When GdCu₃(OH)₆Cl₃ (space group P3̄m1, No. 164) is calculated with r²SCAN+U, the formation energy relative to the convex hull is 0.0 meV/atom and the ρ is 4.10 g/cm³.

When LiPaSeS₂ (space group P2₁/m, No. 11) is calculated with r²SCAN, the formation energy relative to the convex hull is 31 meV/atom, the atomization energy per atom is 4.91 eV per atom, the ρ is 5.52 g/cm³ and the formation energy per atom including spin-orbit coupling is -1.641 eV per atom.

We ran r²SCAN on SrPtTeO₆ (space group P312, No. 149) and found that its formation energy relative to the convex hull is 0.0 meV/atom, its atomization energy per atom is 4.55 eV per atom, its ρ is 6.56 g/cm³ and its formation energy per atom including spin-orbit coupling is -1.576 eV per atom.

When C₁₂H₁₂Cl₄Cu₂N₆ (space group C2/c, No. 15) is calculated with r²SCAN+rVV10, the formation energy relative to the convex hull is 215 meV/atom, the atomization energy per atom is 4.70 eV per atom and the ρ is 2.06 g/cm³.

When K₂CuBr₄ (space group P4/mmm, No. 123) is calculated with r²SCAN+U+rVV10, the formation energy relative to the convex hull is 21 meV/atom and the ρ is 3.34 g/cm³.

When ordered Ba₀.₂₅Sr₀.₇₅F₂ (space group Pm3̄m, No. 221) is calculated with r²SCAN, the formation energy relative to the convex hull is 14 meV/atom, the atomization energy per atom is 5.42 eV per atom and the ρ is 4.48 g/cm³.

When CaBi₂O₄ (space group C2/m, No. 12) is calculated with r²SCAN+rVV10, the formation energy relative to the convex hull is 24 meV/atom, the atomization energy per atom is 4.57 eV per atom, the ρ is 7.33 g/cm³ and the formation energy per atom including spin-orbit coupling is -1.781 eV per atom.

We ran r²SCAN+rVV10 on SrI2-type EuI₂ and found that its formation energy relative to the convex hull is 6 meV/atom, its atomization energy per atom is 3.62 eV per atom, its ρ is 5.67 g/cm³ and its formation energy per atom including spin-orbit coupling is -1.826 eV per atom. In the lab, it shows a density of 5.503 g/cm³ (orthorhombic). In the lab, EuI2 (P21/c) shows a formation enthalpy of -574.6 kJ/mol, or -1.985 eV/atom (298 K, Knudsen effusion).

When Dy₃CuGeSe₇ (space group P6₃, No. 173) is calculated with r²SCAN (remark: 4f levels left out), the formation energy relative to the convex hull is 7 meV/atom and the ρ is 6.98 g/cm³. When it is measured, the density is 7.118 g/cm³ (hexagonal, single crystal, calculated from X-ray cell).

When Na₄YSc₃Se₈ (space group R3̄m, No. 166) is calculated with r²SCAN, the formation energy relative to the convex hull is 8 meV/atom, the atomization energy per atom is 4.42 eV per atom and the ρ is 4.16 g/cm³.

When ordered Sr₂MgW₀.₈Mo₀.₂O₆ (space group P1̄, No. 2) is calculated with r²SCAN, the formation energy relative to the convex hull is 0.0 meV/atom, the atomization energy per atom is 5.98 eV per atom, the ρ is 6.21 g/cm³ and the formation energy per atom including spin-orbit coupling is -2.990 eV per atom.

When CuAs₂O₆ (space group C2/m, No. 12) is calculated with r²SCAN+U, the formation energy relative to the convex hull is 0.0 meV/atom and the ρ is 5.76 g/cm³.

When Fr₄Cu₃F₁₀ (space group C2/m, No. 12) is calculated with r²SCAN, the formation energy relative to the convex hull is 4 meV/atom, the ρ is 6.49 g/cm³ and the formation energy per atom including spin-orbit coupling is -2.382 eV per atom.

When ordered InSe₀.₅S₀.₅ (space group R3m, No. 160) is calculated with r²SCAN+rVV10, the formation energy relative to the convex hull is 105 meV/atom, the atomization energy per atom is 3.34 eV per atom and the ρ is 5.70 g/cm³.

We ran r²SCAN+rVV10 on CeTeI (space group Pmmn) and found that its formation energy relative to the convex hull is 54 meV/atom, its atomization energy per atom is 4.42 eV per atom, its ρ is 5.19 g/cm³ and its formation energy per atom including spin-orbit coupling is -1.639 eV per atom.

We ran r²SCAN on Li3LaP2 (space group P-3m1) and found that its formation energy relative to the convex hull is 0.0 meV/atom, its atomization energy per atom is 3.73 eV per atom and its ρ is 3.43 g/cm³.